According to r2SCAN+rVV10, H2Si2O3 [P6mm] has a calculated band gap of 6.83 eV.
At the r2SCAN meta-GGA level, Tl2ReI6 [Fm-3m] shows a magnetic polarization J of 0.00 T.
At the r2SCAN meta-GGA level, Mo$_3$BaS$_3$ [P6$_3$/m] shows a calculated density of 5.97 g/cc, an energy above the lowest-energy combination of other phases of 71 meV/atom, a cohesive energy (E$_{coh}$) of 5.05 eV per atom and a total DOS at the Fermi energy of 0.31 per eV per atom.
According to HSE06 with spin-orbit coupling, PbTeI$_6$ [R$\bar{3}$] has a HSE06 spin-splitting energy ΔE at the CBM of 0.000 meV, a HSE06 band gap including spin-orbit coupling of 0.98 eV, a HSE06 spin splitting at the valence band maximum of 0.000 meV, a HSE06 conduction-band-edge Rashba constant of 0.00 eV Å, a Rashba spin-orbit coupling parameter at the top of the valence band in HSE06 of 0.00 eV Å and an E$_g$^dir − E$_g$ (HSE06+SOC) of 0.00 eV.
According to r2SCAN meta-GGA, VTiH$_2$ [P2/m] has an ω$_{max}$(Γ) without LO-TO splitting of 1548 1/cm, a frequency of the lowest-lying optical mode of 195 1/cm and a vibrational frequency of hydrogen moving in phase with its own copies of 1348 1/cm.
According to DFT (PBE), Al$_3$Cu [I4/mmm] has a mean atomic volume of 15.2 Å^3/atom.
At the a learned potential, harmonic, on a structure that the potential relaxed and DFT didn't level, HgI$_2$O$_6$ [Pc] shows a minimum optical mode frequency at Γ from a machine-learning force field (MLFF, imaginary modes negative) of -35 1/cm, a highest zone-centre mode wavenumber from an ML force field neglecting LO/TO splitting of 831 1/cm, a minimum phonon frequency over cell-doubling q-points with a machine-learned interatomic potential (negative values denote imaginary frequencies) of -30 1/cm, a most negative phonon frequency (MLIP, 0 if no imaginary modes) of -35 1/cm and an upper limit of the phonon spectrum predicted by an ML potential of 849 1/cm.
At the DFT (PBEsol) level, PtHfSi [Pnma] shows a mean atomic volume of 15.7 Å^3/atom. In experiments on it, the volume is 15.91 Å³/atom (diffraction).
According to DFT (PBE), Pt$_2$Ti [Cmmm] has a mean atomic volume of 15.5 Å^3/atom.
According to r2SCAN+U, Al3MoO6 [Pna21] has a magnetic moment of 0.00 μ_B/atom.
At the PBE0@PBE level, C [Fd$\bar{3}$m] shows a calculated band gap of 5.92 eV. As measured, it has a band gap of 5.47 eV (diamond, 300 K).
At the r2SCAN+rVV10 level, CsSn2Br5 [Ima2] shows a frequency of the lowest Γ-point optical mode of 30 1/cm, a highest zone-centre vibrational frequency including the LO shift of 187 1/cm and an average frequency ω$_{avg}$ of the polar lattice vibrations of 37 1/cm.
At the r2SCAN meta-GGA level, ScRh3C [Pm-3m] shows a B$_0$ of 232 GPa.
At the r2SCAN with spin-orbit coupling level, PtK$_2$I$_6$ [Fm$\bar{3}$m] shows a CBM spin splitting (r2SCAN) of 0.000 meV, a VB-edge spin splitting Δ$_v$ from r2SCAN of 0.000 meV, a coefficient of the k-linear term in the conduction-band-edge spin splitting calculated with r2SCAN of 0.00 eV Å and a linear spin-splitting coefficient at the valence band maximum (r2SCAN) of 0.00 eV Å.
At the DFT (PBE) level, Zn$_2$EuCSe [P3m1] (biaxially strained by -3% in the (0001) plane) shows a mean atomic volume of 17.5 Å^3/atom.
According to PBE+U, NiZnAg$_2$F$_7$ [Imma] has a maximum spin magnetic moment on a single atom of 1.840 μB.
According to PBE+D3(BJ), SrSi2 [I41/amd] has an average DOS within approximately ±0.2 eV of the Fermi level of 0.267 states/eV per atom.
At the r2SCAN+rVV10 level, Sr(SCN)2 [C2/m] shows a magnetic moment of 0.00 μ_B/atom.
According to r2SCAN meta-GGA, CuTaB$_2$O$_6$ [R$\bar{3}$] has a calculated band gap of 1.40 eV.
According to r2SCAN meta-GGA, CuPt$_2$Hf [I4/mmm] has a magnetic moment of 0.00 μ_B/atom.
At the PET-OMat-S (machine-learned potential) level, TaTiC [P3m1] shows a wavenumber of the lowest-lying optical phonon at the Brillouin zone centre (negative if imaginary) of 189.8 1/cm.
At the DFT-LDA level, TaMoC$_2$ [P$\bar{3}$m1] shows a calculated band gap of 0.00 eV.
At the r2SCAN+rVV10 level, SrCsI$_3$ [Pm$\bar{3}$m] shows a calculated density of 3.89 g/cc, an energy above the lowest-energy combination of other phases of 56 meV/atom and a cohesive energy (E$_{coh}$) of 3.27 eV per atom. Measurements on SrCsI3 (Cmcm) find a density of 4.25 g/cm³ (single crystal, Eu-doped).
At the r2SCAN meta-GGA level, TaLi$_2$F$_7$ [R3m] shows a mean atomic volume of 16.1 Å^3/atom.
According to r2SCAN meta-GGA, Al$_3$Ni$_2$ [P$\bar{3}$m1] (lattice parameters set to Pt$_2$Al$_3$ values) has a bulk resistivity × MFP, c direction of 24.17 10⁻¹⁶ Ω m².
According to DFT (PBEsol), PdAuInGe [P3m1] has a wavenumber of the lowest-lying optical phonon at the Brillouin zone centre (negative if imaginary) of 78.93 1/cm.
According to r2SCAN meta-GGA, CuZrSiAs [P4/nmm] has a smallest principal value of the plasma frequency tensor of 2.09 eV, a largest principal value of the plasma frequency tensor of 3.81 eV, a root-mean-square Fermi speed ⟨v_F²⟩^(1/2) of 6.81 10⁵ m/s, a ρ$_{0λ}$ of 31.6 10⁻¹⁶ Ω m², a resistivity times electron mean free path along the axis where the product is smallest of 25.3 10⁻¹⁶ Ω m² and a resistivity–mean free path product along the least favorable axis of 62.1 10⁻¹⁶ Ω m².
At the r2SCAN+U level, FeGeF6 [P-1] shows a calculated density of 4.13 g/cc and an energy above the lowest-energy combination of other phases of -101 meV/atom.
At the r2SCAN meta-GGA level, Rh$_2$CoMn$_3$As$_3$ [Amm2] shows a mean atomic volume of 14.4 Å^3/atom.
According to r2SCAN meta-GGA, CaO$_2$ [Pa$\bar{3}$] has a magnetic moment of 0.00 μ_B/atom.
At the the Bethe-Salpeter equation (on r2SCAN's bands) level, Cs3CoCl6 [Fm-3m] shows an E$_b$^BSE (lowest singlet exciton) of 2.779 eV, an energy of the first bright exciton relative to the lowest singlet exciton of 1915 meV and a singlet–triplet energy gap ΔE$_{ST}$ of 625.6 meV.
According to r2SCAN+rVV10, SbSiTe3 [R-3] has a ΔH$_f$ of -0.14 eV per atom.